DFT results

Within r²SCANh, delafossite AgO2Sc is found to have a formation enthalpy of -2.5 eV/atom.
Pd3Ti2 in #63 was studied in PBE, where its mass per unit volume equals 8.76 g/cm^3, its decomposition energy (negative if stable) equals -2 meV/atom, its cohesive energy equals 4.94 eV/atom and its N(E_F) equals 0.79 per eV per atom.
I4PdRa in #14 was studied in r²SCAN+rVV10, where its mass per unit volume equals 6.05 g/cm^3, its decomposition energy (negative if stable) equals 53 meV/atom and its cohesive energy equals 3.10 eV/atom.
Within r2SCAN, InVO4 (indium vanadate) in #63 is found to have a maximum zone-center phonon frequency without the nonanalytic correction of 943 cm⁻¹, a phonon frequency ω of the strongest Raman-active mode with 120 < ω < 400 cm⁻¹ of 387 cm⁻¹, a Raman scattering efficiency of the strongest peak in the 120–400 cm⁻¹ range of 153.5 10⁻⁹ per cm and steradian, a combined scattering efficiency of all Raman peaks from 120 to 400 cm⁻¹ (longitudinal optical phonons omitted) of 411.0 10⁻⁹ per cm and steradian and a fraction of the full spectrum's integrated Raman intensity due to the strongest line from 120 to 400 cm⁻¹ of 20 %. In the lab, InVO4 (Cmcm) shows a highest zone-centre phonon of 918 cm⁻¹ (Raman).
B2CaMgO6Rb2 in #164 was studied in HSE06, where its calculated smallest direct band-gap energy E_g,dir equals 5.64 eV, its mass per unit volume equals 3.83 g/cm^3 and its decomposition energy (negative if stable) equals 124 meV/atom.
Al3Cu in #139 (at the lattice parameters of TiAl3) was studied in PBEsol, where its average distance from each atom to its closest neighbor equals 2.697 Å and its ⟨d_NN⟩ (Cu site, 12-fold coordination) equals 2.808 Å.
Within LDA, D022 titanium trialuminide (uniaxial [001] strain of +1.6%, laterally clamped) is found to have a softest optical mode frequency at q = 0 (negative if unstable) of 194.2 cm⁻¹.
Pd3PtS4 in #69 was studied in r²SCAN+rVV10, where its enthalpy of mixing ΔH_mix from the P42/mmc end members PtS and PdS equals -1.057 meV/atom.
L12 Ga3Sc was studied in WC, where its N(E) within ~0.2 eV of E_F equals 0.427 states/eV per atom.
BiClI2 in #12 was studied in an optimally tuned hybrid with spin-orbit coupling, where its calculated band-gap energy equals 2.2 eV.
Within r²SCAN+rVV10, LiLa2HO3 in Immm is found to have a maximum n⁷p²/(ρv) for Brillouin scattering of 86.0 10⁻⁹ m² s/kg, a dn_avg/dP of 1.67 10⁻³ per GPa, a maximum stress-optic coefficient of 3.72 per TPa and a maximum acousto-optical figure of merit n⁶p²/(ρv³) for longitudinal sound waves of 1.02 10⁻¹⁵ s³/kg.
ordered Ga0.5Al0.5N in #160 (-0.8% biaxial strain parallel to (0001)) was studied in r2SCAN, where its reciprocal of the direction-averaged inverse hole effective mass equals 0.522 m_e, its strain-induced change in total energy equals 2.358 meV/atom and its average in-plane stress (tensile positive) equals -4.116 GPa.
Within anisotropic Eliashberg theory in r²SCAN, Ti2InN in P63/mmc is found to have a Tc within anisotropic Migdal-Eliashberg theory at the r2SCAN level of 1.9 K. In the lab, Ti2InN (P63/mmc) shows a superconducting temperature of 7.3 K (Cr2AlC type, polycrystal, resistivity).
ordered Sc0.5Al0.5N in #166 (-0.8% biaxial strain parallel to (0001)) was studied in PBEsol, where its electron band mass equals 0.35 m_e.
CdSeO4 (cadmium selenate) in #31 was studied in r2SCAN, where its donor level depth E_C − E_D (hydrogenic model) equals 102.03 meV, its donor Bohr radius equals 9.2 Å and its total (electronic + ionic) dielectric constant ε_0 for screening of a point charge equals 8.1.
Be4FeGa in #216 was studied in r2SCAN, where its net magnetic moment μ equals 0.0 μ_B/atom.